Calculated properties

According to r²SCAN+rVV10, orthorhombic MgSiN2 (Pna2_1) has an E_form of -1.42 eV per atom.
According to PET-OMAD-S (machine-learned potential), NbTi2CN2 (P3m1) (remark: without LO-TO splitting) has a top zone-centre optical mode of 667 cm^-1.
At the HSEsol level, Sr2SbCl (I4_1/amd) shows a mean atomic volume of 33.7 Å³/atom.
According to PBE force theorem, FeCrO4 (Cmmm) (transition: Néel) has a Weiss constant θ from force-theorem Jij of -474 K.
According to VASP (PBEsol), Ga-doped Si (10^20 cm⁻³) grown at 850 °C has a log₁₀ of the free-hole density nh in cm⁻³ of 20.00, a thermal ionisation energy of the acceptor of 0.0362 eV, a log10(compensating charge concentration [cm^-3]) of 13.48 and a supersaturation (μ − μ_sat) of 0.0733 eV.
According to r²SCAN+U+rVV10, OsFeCl8 (P2/c) has an E_form of -0.77 eV per atom.
At the rev-vdW-DF2 level, a two-dimensional crystal of Ge2C3 (R3m) (number of layers: 1) shows a mean NN distance of 1.807 angstrom, a thickness d from the bottommost to the topmost atom of 12.14 angstrom and a unit-cell edge length a of 2.907 angstrom.
At the r²SCAN level, SrAs2S4 (P1) shows a ρ of 3.17 g cm⁻³, a decomposition energy (negative if stable) of 48 meV atom⁻¹ and a cohesive energy per atom of 3.55 eV per atom.
At the r²SCAN, static, by perturbation theory level, Pb2GeF6 (P31m) shows a d_powder(ω = 0) of 1.34 pm/V and a maximum static nonlinear optical coefficient d over all directions for parallel polarisations of 2.68 pm/V.
According to r²SCAN, Co3Li6O7 (P-31m) has a ρ of 3.68 g cm⁻³, a decomposition energy (negative if stable) of 107 meV atom⁻¹ and a cohesive energy per atom of 4.40 eV per atom.
At the GGA-PBE level, GdO3H3 (P6_3/m) shows a total magnetic moment per atom of 0.00 Bohr magnetons per atom. In experiments on it, the saturation moment per atom is 0.9986 μB (powder, in a saturating field, 2 K, SQUID magnetisation).
At the GGA-PBE level, ZnO ((0001) in-plane biaxial strain of +1.6%) shows a me* of 0.15 m_0. Experimentally, unstrained ZnO (hexagonal (C6v), P63mc) has an electron mass of 0.28 m_e (single crystal).